Simulation summary

Crystal	Symmetry	Case	Theory	Volume [Å³ per atom]	experiment
PbGe₃ (lead germanide)	P4̄m2, no. 115	-	PET-OMat-S (machine-learned potential)	28.5	-
TiTa4Mn5	P4/mmm	-	r2SCAN	13.9	-
RbTaO3	Pm-3m	-	PBEsol	13.1	RbTaO3 (C2/m): volume 16.53 Å³/atom (diffraction)
Bi₃Ba₄TeO₁₂	R3̄, no. 148	-	r2SCAN+rVV10	16.4	-
Ti6C5O	C2/m	-	GFN1-xTB (tight binding)	9.8	-
Mg₄NF₅	C2/m, no. 12	-	r2SCAN	11.2	-
LaBiSc₂O₆ (lanthanum bismuth scandium oxide)	Pmn2₁, no. 31	-	r2SCAN	13.3	-
Na₃Ac₂PuTe₆ (sodium actinium plutonium telluride)	C2/m, no. 12	-	r2SCAN+rVV10	35.0	-
Zr2Pd2Ga3	C2/m	-	r2SCAN	17.0	-
MgZnS₂ (magnesium zinc sulfide)	R3m, no. 160	(0001) plane strained biaxially by -1.5%	PBEsol	20.4	-
TlErTe₂ (thallium erbium telluride)	R3̄m, no. 166	-	r2SCAN+rVV10	33.5	-
AgHg2GaTe4	I-42m	+1.2% biaxial strain in the (001) plane	HSE06	33.4	-
LaScSi (lanthanum scandium silicide)	P4/nmm, no. 129	-	r2SCAN	25.6	-
Ag4Zn	Immm	-	HSE06	17.1	-
NaInTe₂ (sodium indium telluride)	I4/mcm, no. 140	-	HSE06	31.5	volume 31.53 Å³/atom (diffraction)
Fr₂CsH₃ (francium cesium hydride)	I4/mmm, no. 139	-	PBEsol	31.6	-
NaCl-type potassium bromide	-	-	optB86b-vdW	35.3	volume 35.69 Å³/atom (diffraction)
Sc₂MgGeO₆	P3̄m1, no. 164	(0001) plane strained biaxially by +1.6%	rigid-ion Morse (force field)	12.2	-
K₃Ca₂UO₆ (potassium calcium uranium oxide)	C2/m, no. 12	-	r2SCAN+U	16.1	-
Ta2MoNi	P4/mmm	-	HSE06	15.4	-
trippkeite (copper(II) metaarsenite)	-	-	LDA	14.0	volume 14.69 Å³/atom (diffraction)
In₂Ga₃O₇ (indium gallium oxide)	P6₃/mmc, no. 194	-	r2SCAN	12.0	-
AlIn₄P₄Sb	Imm2, no. 44	[010] axis strained uniaxially by +0.75%	PBEsol	26.0	-
gamma′-gallium selenide	R3̄m, no. 166	(0001) plane strained biaxially by -1.5%	HSE06+D3	24.6	unstrained GaSe (P63/mmc): volume 24.24 Å³/atom (diffraction)